ordered CuIn₀.₅Al₀.₅SeS (space group #1) was studied in r2SCAN (remark: signs depend on the cell's orientation), where its piezoelectric strain coefficient (d11) equals 0.3 pC/N, its piezoelectric strain coefficient (d12) equals 0.3 pC/N, its piezoelectric strain coefficient (d13) equals 0.2 pC/N, its piezoelectric strain coefficient (d14) equals -3.7 pC/N, its piezoelectric strain coefficient (d15) equals -0.2 pC/N and its piezoelectric strain coefficient (d16) equals -1.4 pC/N. Within an estimate of Ce³⁺'s light (PBEsol ΔSCF and a learned potential's force constants), Ba2SiS4 (space group P21/m) is found to have an estimated Stokes shift of Ce³⁺ of 0.29 eV and an estimated width of each of Ce³⁺'s two emission bands at 300 K of 210 meV. Within MACE-MPA-0 (machine-learned potential), Al₂Ru₅Ta₂Ti (space group #123) is found to have a volume of 14.7 Å³ per atom. Cu₂Co (space group #63) was studied in r2SCAN, where its electrons per atom (filled shells, Co 3d) equals 7.8, its band centre from the Fermi level (filled shells, Co 3d) equals -2.70 eV, its electrons per atom (filled shells, Cu 3d) equals 9.8 and its band centre from the Fermi level (filled shells, Cu 3d) equals -3.09 eV.